| Formula | Symmetry | lab value | Theory | ion-clamped dielectric constant | Index of refraction (n) | Refractive index anisotropy (Δn) | Reflectance R (hν < Eg) | αe [Å³ per formula unit] | Highest polar LO phonon frequency [cm⁻¹] |
|---|---|---|---|---|---|---|---|---|---|
| Na₂MgAlF₇ | Imma, orthorhombic | refractive index 1.348 (at 589 nm, middle principal value) | r2SCAN meta-GGA | 1.85 | 1.36 | 0.003 | 0.023 | 6.77 | 727 |